Computed values

* AsSF (P2₁/m): DFT-HSE06 high-frequency dielectric constant ε∞ 4.34, optical index n 2.08, Δn 0.760, normal-incidence reflectivity from ε∞ 0.124, electronic contribution to the polarizability 7.78 Å³ per formula unit
* Ca₂BaSb₂ (P3̄m1): r²SCAN and r²SCAN+rVV10 high-frequency dielectric constant ε∞ 6.94, ionic dielectric constant 5.59, optical index n 2.63, Δn 0.051, normal-incidence reflectivity from ε∞ 0.202, electronic contribution to the polarizability 30.5 Å³ per formula unit
* AlSr₂SbO₆ (Fm3̄m): DFT-r2SCAN (remark: has imaginary modes) high-frequency dielectric constant ε∞ 3.64, optical index n 1.91, Δn 0.000, normal-incidence reflectivity from ε∞ 0.098, electronic contribution to the polarizability 13.1 Å³ per formula unit, highest polar LO phonon frequency 792 cm^-1
* CuBiSCl₂ (Cmcm): DFT-HSE06 high-frequency dielectric constant ε∞ 6.58, optical index n 2.56, Δn 0.297, normal-incidence reflectivity from ε∞ 0.193, electronic contribution to the polarizability 17.0 Å³ per formula unit
* W₂CuLaO₈ (P1̄): DFT-HSE06 high-frequency dielectric constant ε∞ 4.11, min ω_opt(Γ) 47 cm^-1, wavenumber of the highest vibrational mode at the Brillouin zone center with TO–LO splitting 983 cm^-1
* AlBa₃F₉ (Pnma): DFT-HSE06 high-frequency dielectric constant ε∞ 2.23, optical index n 1.49, Δn 0.013, normal-incidence reflectivity from ε∞ 0.039, electronic contribution to the polarizability 14.3 Å³ per formula unit
* MoLa₃O₆ (R3̄): r²SCAN+U and HSE06 high-frequency dielectric constant ε∞ 4.16, ionic dielectric constant 10.8, optical index n 2.04, Δn 0.040, normal-incidence reflectivity from ε∞ 0.117, electronic contribution to the polarizability 20.2 Å³ per formula unit
* Cs3Cr2Cl9 (P63/mmc): DFT-HSE06 high-frequency dielectric constant ε∞ 2.97, optical index n 1.72, Δn 0.045, normal-incidence reflectivity from ε∞ 0.071, electronic contribution to the polarizability 37.2 Å³ per formula unit
* SrMn₂P₄O₁₄ (P1̄): r²SCAN+U and HSE06 high-frequency dielectric constant ε∞ 2.99, ionic dielectric constant 5.30, optical index n 1.73, Δn 0.112, normal-incidence reflectivity from ε∞ 0.071, electronic contribution to the polarizability 24.5 Å³ per formula unit
* Cu₃Se₂O₆Cl₂ (C2/m): DFT-HSE06 high-frequency dielectric constant ε∞ 3.80, optical index n 1.95, Δn 0.251, normal-incidence reflectivity from ε∞ 0.103, electronic contribution to the polarizability 22.5 Å³ per formula unit
* SnMgAg₂S₄ (I4̄): DFT-r2SCAN high-frequency dielectric constant ε∞ 5.87, ionic dielectric constant 2.53, optical index n 2.42, Δn 0.033, normal-incidence reflectivity from ε∞ 0.173, electronic contribution to the polarizability 28.3 Å³ per formula unit
* BaAgSe₂O₆ (C2/c): DFT-HSE06 high-frequency dielectric constant ε∞ 3.59, optical index n 1.89, Δn 0.462, normal-incidence reflectivity from ε∞ 0.095, electronic contribution to the polarizability 19.6 Å³ per formula unit
* BiMnK (P4/nmm): r²SCAN+rVV10 and HSE06 high-frequency dielectric constant ε∞ 8.27, ionic dielectric constant 2.81, optical index n 2.88, Δn 0.516, normal-incidence reflectivity from ε∞ 0.234, electronic contribution to the polarizability 15.5 Å³ per formula unit
* Mn₄Sr₃BaO₁₂ (P6̄m2): r²SCAN+U and HSE06 high-frequency dielectric constant ε∞ 5.35, ionic dielectric constant 23.5, optical index n 2.31, Δn 0.304, normal-incidence reflectivity from ε∞ 0.157, electronic contribution to the polarizability 33.8 Å³ per formula unit
* Mg₂MnP₂O₈ (P2₁/c): DFT-HSE06 high-frequency dielectric constant ε∞ 2.46, optical index n 1.57, Δn 0.021, normal-incidence reflectivity from ε∞ 0.049, electronic contribution to the polarizability 12.9 Å³ per formula unit
* BiAgP₂Se₆ (R3̄): r²SCAN and r²SCAN+rVV10 high-frequency dielectric constant ε∞ 9.01, ionic dielectric constant 10.1, optical index n 3.00, Δn 0.703, normal-incidence reflectivity from ε∞ 0.250, electronic contribution to the polarizability 44.6 Å³ per formula unit
* TiPoO₄ (P2₁): r²SCANh high-frequency dielectric constant ε∞ 6.21, min ω_opt(Γ) 91 cm^-1, wavenumber of the highest vibrational mode at the Brillouin zone center with TO–LO splitting 871 cm^-1
* rutile-type MnF₂: r²SCAN+U and HSE06 high-frequency dielectric constant ε∞ 2.28, ionic dielectric constant 5.04, optical index n 1.51, Δn 0.028, normal-incidence reflectivity from ε∞ 0.041, electronic contribution to the polarizability 2.83 Å³ per formula unit; vs observed: electronic permittivity = 2.25 (rutile, single crystal, along c, infrared reflectivity), refractive index = 1.476 (rutile, single crystal), size of the birefringence = 0.029 (at 632 nm)
* Sb3AsS6 (Cmc21): r²SCAN and r²SCAN+rVV10 (remark: has imaginary modes) high-frequency dielectric constant ε∞ 8.30, optical index n 2.88, Δn 0.055, normal-incidence reflectivity from ε∞ 0.235, electronic contribution to the polarizability 45.7 Å³ per formula unit, highest polar LO phonon frequency 376 cm^-1
* AgIn(SeO4)2 (C2/m): DFT-HSE06 high-frequency dielectric constant ε∞ 3.05, optical index n 1.75, Δn 0.051, normal-incidence reflectivity from ε∞ 0.074, electronic contribution to the polarizability 17.0 Å³ per formula unit
* CdSbS2Br (C2/m): DFT-r2SCAN high-frequency dielectric constant ε∞ 7.24, ionic dielectric constant 27.2, optical index n 2.69, Δn 0.557, normal-incidence reflectivity from ε∞ 0.210, electronic contribution to the polarizability 20.4 Å³ per formula unit
* Sc4Ti3O12 (P-1): DFT-r2SCAN high-frequency dielectric constant ε∞ 5.32, ionic dielectric constant 25.2, optical index n 2.31, Δn 0.077, normal-incidence reflectivity from ε∞ 0.156, electronic contribution to the polarizability 28.7 Å³ per formula unit
* ZnBa₃O₄ (R3̄c): DFT-r2SCAN high-frequency dielectric constant ε∞ 3.98, ionic dielectric constant 19.0, optical index n 1.99, Δn 0.037, normal-incidence reflectivity from ε∞ 0.110, electronic contribution to the polarizability 17.7 Å³ per formula unit
* monoclinic NbLaO₄: DFT (LDA) high-frequency dielectric constant ε∞ 5.00
* Mg2Nb2O7 (C2/m): DFT-r2SCAN high-frequency dielectric constant ε∞ 3.51, optical index n 1.87, Δn 0.128, normal-incidence reflectivity from ε∞ 0.093, electronic contribution to the polarizability 16.2 Å³ per formula unit, highest polar LO phonon frequency 1011 cm^-1
* C10H6CaN4O4 (I41/amd): DFT-HSE06 high-frequency dielectric constant ε∞ 2.63, optical index n 1.62, Δn 0.161, normal-incidence reflectivity from ε∞ 0.056, electronic contribution to the polarizability 22.5 Å³ per formula unit
* ZnH₂S₂O₈ (P2₁/c): DFT-HSE06 high-frequency dielectric constant ε∞ 2.43, optical index n 1.56, Δn 0.056, normal-incidence reflectivity from ε∞ 0.048, electronic contribution to the polarizability 11.2 Å³ per formula unit
* SrCa5P4 (C2/m): DFT-HSE06 high-frequency dielectric constant ε∞ 6.61, optical index n 2.57, Δn 0.069, normal-incidence reflectivity from ε∞ 0.194, electronic contribution to the polarizability 42.3 Å³ per formula unit
* Sc₂CaO₄ (Pnma): DFT-HSE06 high-frequency dielectric constant ε∞ 3.89, optical index n 1.97, Δn 0.064, normal-incidence reflectivity from ε∞ 0.107, electronic contribution to the polarizability 9.63 Å³ per formula unit
* AuRbO₂ (Cmcm): DFT-r2SCAN high-frequency dielectric constant ε∞ 3.35, ionic dielectric constant 2.50, optical index n 1.83, Δn 0.674, normal-incidence reflectivity from ε∞ 0.086, electronic contribution to the polarizability 9.08 Å³ per formula unit
* Cu3VSe4 (P-43m): DFT-HSE06 high-frequency dielectric constant ε∞ 6.67, optical index n 2.58, Δn 0.000, normal-incidence reflectivity from ε∞ 0.195, electronic contribution to the polarizability 27.2 Å³ per formula unit
* Pb2B2O5 (P1): DFT-r2SCAN high-frequency dielectric constant ε∞ 4.17, ionic dielectric constant 9.34, optical index n 2.04, Δn 0.076, normal-incidence reflectivity from ε∞ 0.117, electronic contribution to the polarizability 14.9 Å³ per formula unit